Simulation summary

Within PBEsol, zinc blende CdSe (under uniaxial strain of +0.75% in the [111] direction) is found to have a volume of 28.1 Å³/atom. In the lab, unstrained CdSe (P63mc) shows a volume of 28.05 Å³/atom (diffraction). MnCa$_2$O$_4$ (#139) was studied in r²SCAN+U, where its d$_{NN}$(Mn–O) equals 1.85 Å and its d$_{NN}$(Ca–O) equals 2.27 Å. Within PBEsol, Zn$_5$CdTe$_6$ (#115) (remark: without LO-TO splitting) is found to have a highest optical phonon frequency at Γ of 197 1/cm. HgAuHf$_4$C$_2$ (#187) was studied in r²SCAN, where its density of states within about 0.2 eV of the Fermi energy equals 0.464 states/eV per atom. Within r²SCAN, RuAsSe (P21/c) is found to have a VB1–VB2 splitting of 0.34 eV. Within r²SCAN with HSE06 band edges, the Cd$_3$Hf/amorphous HfO$_2$ interface (remark: a learned potential made the glass; doubtful) is found to have a p-type SBH of 4.263 eV. Within r²SCAN+rVV10, C$_{30}$H$_{26}$CuN$_4$O$_4$ (#2) is found to have a hole effective mass at 7° from the b axis of 17 mₑ. Within HSE06, Se$_\text{Ge}$ in ordered GeSe$_{0.25}$S$_{0.75}$ (#2) (2i site at (0.24, 0.86, 0.37)) is found to have a (0/2-) defect level above the top of the valence band of 0.86 eV and a (0/2-) defect level below the bottom of the conduction band of 0.78 eV. Within r²SCAN+rVV10, CdS (#186) (for T = 300 K) is found to have a cubic force at classical thermal amplitudes (% of harmonic) of 24, a percentage share of four-phonon interactions in the scattering of heat-conducting phonons of 37 and a Wigner coherence term as a percentage of total κ$_L$ of 3. Pb$_3$Eu (#221) was studied in r²SCAN, where its interband contribution to ε$_2$ at 3 eV equals 6.4 and its interband contribution to ε$_2$ at 5 eV equals 5.3. ordered Mg$_{0.5}$Zn$_{3.5}$S$_3$O (#156) was studied in PBEsol, where its low-frequency dielectric constant equals 9.5. Within r²SCAN+rVV10, HgLi$_4$Cl$_6$ (#8) is found to have a mean atoms-in-molecules (AIM) charge on Li of 0.92 e, a mean atoms-in-molecules (AIM) charge on Hg of 0.94 e and a mean atoms-in-molecules (AIM) charge on Cl of -0.77 e. C$_4$H$_3$KN$_2$O$_2$S (#13) was studied in r²SCAN+rVV10, where its E$_f$ equals -0.61 eV per atom. Ga$_3$Ta$_5$ (#140) was studied in r²SCAN, where its stiffness matrix element C$_{11}$ equals 381 GPa, its stiffness matrix element C$_{12}$ equals 116 GPa, its stiffness matrix element C$_{13}$ equals 110 GPa, its stiffness matrix element C$_{33}$ equals 329 GPa, its stiffness matrix element C$_{44}$ equals 60.7 GPa and its stiffness matrix element C$_{66}$ equals 125 GPa. Electrons in Sb4Se3S3 (P21/m) was studied in HSE06 + spin-orbit coupling, where its peak τ-scaled power factor σS²/τ at 300 K equals 7.4 ×10¹⁰ W/(m K² s), its peak τ-scaled power factor σS²/τ at 600 K equals 15 ×10¹⁰ W/(m K² s) and its peak τ-scaled power factor σS²/τ at 900 K equals 24 ×10¹⁰ W/(m K² s). Within r²SCAN, NiCoSb (#129) is found to have a D(E$_F$) with spin-orbit interaction of 1.00 per eV per atom.